compound; space group; theory; bulk elastic modulus [GPa]; observed
Ti₄WBi₂; I4/mcm; DFT-r2SCAN; 77; -
MgPdTe; F-43m; r²SCAN+rVV10; 87; -
Ca2La2MgTi3O12; P-1; r²SCAN+rVV10; 180; -
RbTiI₃; P1; r²SCAN+U+rVV10; 15; -
Cu₃ZnMnS₅; R3m; DFT-r2SCAN; 81; -
Cr₅O₁₂; R3̄; r²SCAN+U; 29; -
Ti₃Fe₂Ga₃; P6̄2m; MACE-MPA-0 (machine-learned potential); 115; -
Ca₂Fe₃O₈; P1̄; r²SCAN+U; 123; -
Cs₂KCuF₆ double perovskite; -; r²SCAN+U; 41; -
Ca2NiTeO6; P21/c; r²SCAN+U; 151; -
BF₃; Pm3̄m; DFT-r2SCAN; 199; -
LuNiC₂; Amm2; DFT-r2SCAN; 178; -
Ca₃Al₃N₅; P1̄; DFT-r2SCAN; 123; -
V₂NiIn₅; P4/mbm; DFT-r2SCAN; 88; -
Y2Ir3PtSi4; P-4m2; DFT-r2SCAN; 188; -
TiV2Mn; Fm-3m; DFT-PBEsol; 197; -
SrZrO₃; Pnma; DFT-r2SCAN; 160; bulk modulus = 157 GPa (powder, quoted from McKnight et al. and Knight and Bull)
CaHfSi₂O₇; C2; DFT-r2SCAN; 152; -
Ni₄AgSe₈; F4̄3m; PET-OMat-S (machine-learned potential); 58; -
LaPtNiSn; R3m; DFT-PBEsol; 94; -
NaZr₂(PO₄)₃; R3̄c; DFT-r2SCAN; 94; -
Mn₂Pd₄GaSn; R3̄m; DFT-r2SCAN; 144; -
C₁₇H₁₁NdO₁₁; P1̄; r²SCAN+rVV10; 21; -
BaGa₂As₂; R3̄m; MACE-MPA-0 (machine-learned potential); 43; -